Calculated properties

Formula  Space group  System  Theory  Remark  Result  expt.
cubic Sc2RhPt  Fm-3m, cubic  -  r²SCAN  -  calculated E_gap 0.00 eV  -
WMoS4  Cmm2  neutral Mo vacancy, Mo-rich  r2SCAN+rVV10  -  change in total magnetic moment 0.0 μ_B  -
monoclinic Sr2SnGeSe4  P2/m, monoclinic  -  r2SCAN+rVV10  -  EFG tensor eigenvalue Vzz for Sn 0.61 ×10²¹ V/m²; Sn-site field-gradient asymmetry parameter 0.09; EFG tensor eigenvalue Vzz for Ge 0.56 ×10²¹ V/m²; Ge-site field-gradient asymmetry parameter 0.29; Ge NQCC (absolute value) 2.64 MHz; highest Ge NQR frequency 0.436 MHz  -
AuInSe2  I-42m  electrons  r2SCAN + spin-orbit coupling  -  absolute Seebeck coefficient S(T = 600 K) at doping level N = 1e+18 cm⁻³ -504 uV/K; absolute Seebeck coefficient S(T = 600 K) at doping level N = 1e+19 cm⁻³ -312 uV/K; absolute Seebeck coefficient S(T = 600 K) at doping level N = 1e+20 cm⁻³ -163 uV/K; absolute Seebeck coefficient S(T = 600 K) at doping level N = 1e+21 cm⁻³ -66 uV/K  -
tetragonal Ac2ONI  I-4m2, tetragonal  -  r2SCAN+rVV10  -  EFG tensor eigenvalue Vzz for Ac 39.3 ×10²¹ V/m²; Ac-site field-gradient asymmetry parameter 0.40; EFG tensor eigenvalue Vzz for O 1.01 ×10²¹ V/m²; O-site field-gradient asymmetry parameter 0.00; O NQCC (absolute value) 0.625 MHz; highest O NQR frequency 0.188 MHz  -
orthorhombic MnCu5Al6  Immm, orthorhombic  -  r²SCAN  -  average volume per atom 12.9 Å³ per atom  -
monoclinic LaSbS2Br2  P21/c, monoclinic  Mg at the La position (Mg_La), site 4e at 0.38 0.62 0.26  r2SCAN+rVV10 with HSE06 band edges  further charges may be stable  (+/−) transition level above the valence band 0.61 eV; (+/−) transition level below the conduction band 2.38 eV  -
orthorhombic RbBaTaS4 (100) surface  Pnma, orthorhombic  Rb-terminated, with 2 S, S, Ta and BaS beneath, from the bulk band edges  r2SCAN+rVV10  -  conduction band minimum below the vacuum level 2.81 eV  -
rhombohedral TlZnGaO4  R3m, rhombohedral  -  r²SCAN  -  formation energy from the elements -1.48 eV per atom  -
trigonal CaLa3Al8  P3m1, trigonal  -  r²SCAN  -  mean imaginary dielectric constant ε₂ due to interband transitions at wavelengths of 800 to 2500 nm 46  -
cubic SrCaZnGe  F-43m, cubic  -  r²SCAN  -  number of electrons in occupied 3d states per Zn atom 10; EF-referenced center of mass of the occupied Zn 3d partial DOS -7.73 eV; number of electrons in occupied 4s states per Ge atom 1.7; EF-referenced center of mass of the occupied Ge 4s partial DOS -8.10 eV; number of electrons in occupied 4p states per Ge atom 4.1; EF-referenced center of mass of the occupied Ge 4p partial DOS -1.69 eV  -
cubic ZrPtGe  F-43m, cubic  at 3 GPa  MACE-MPA-0 (machine-learned potential)  -  average volume per atom 19.5 Å³ per atom  ZrPtGe (Pnma) at ambient pressure: volume = 16.91 Å³/atom (295 K, diffraction)